Calculations on a tetragonal Ga<sub>2</sub>AsP(001) [zincblende (100)]/trigonal SrMg<sub>2</sub>Sb<sub>2</sub>(0001) stack with r²SCAN+rVV10 with HSE06 band edges yield a valence offset (film less substrate) of -0.18 eV and a conduction offset (film less substrate) of 0.29 eV.
With r²SCAN+rVV10 shifted to the HSE06 gap, we obtain for CH10AlFN2O6P2 (Cmcm) a refractive index at long wavelengths of 1.54, an electronic permittivity of 2.36, a refractive index at 589 nm of 1.55, a birefringence at long wavelengths of 0.027, a birefringence at 589 nm of 0.029 and a Abbe number of 78.
With r²SCAN+U+rVV10, we obtain for CsTlCoI<sub>4</sub> (P2<sub>1</sub>/m, no. 11) an energy above hull of 14 meV/atom, a density of 5.12 g/cm³ and a formation energy with spin-orbit coupling of -0.811 eV/atom.
Calculations on YSc₂AgN (P4/mmm) with r2SCAN yield an interband ε2 (0.5 eV) of 34, an interband ε2 (0.75 eV) of 21, an interband ε2 (1 eV) of 15, an interband ε2 (1.25 eV) of 15, an interband ε2 (1.5 eV) of 13 and an interband ε2 (2 eV) of 12.
Calculations on AuGeTe<sub>3</sub> (C2/m, no. 12) with r²SCAN+rVV10 yield an electrons per atom (filled shells, Au 5d) of 9.6, a band centre from the Fermi level (filled shells, Au 5d) of -4.77 eV, an electrons per atom (filled shells, Ge 4s) of 1.5, a band centre from the Fermi level (filled shells, Ge 4s) of -9.39 eV, an electrons per atom (filled shells, Ge 4p) of 2.5 and an electrons per atom (filled shells, Te 5s) of 1.9.
Calculations on BaSr3Ti4O12 (P4/mmm) with HSE06 yield a calculated band gap with spin-orbit coupling of 3.28 eV. As measured, Ba0.25Sr0.75TiO3 (alloy, Pm-3m) has a band gap of 3.4 eV (film, UV-vis spectrophotometry).
Calculations on LaPt<sub>2</sub>GaAl (P4/nmm, no. 129) with r2SCAN yield an interband ε2 (3 eV) of 6.6 and an interband ε2 (5 eV) of 7.8.
With r²SCAN+rVV10 with HSE06 band edges, we obtain for the point defect Mo<sub>i</sub> in 2H-MoTe<sub>2</sub> (Δμ at the growth limit of lowest defect ΔH<sub>f</sub>) a formation energy with Fermi level in mid gap of 2.88 eV.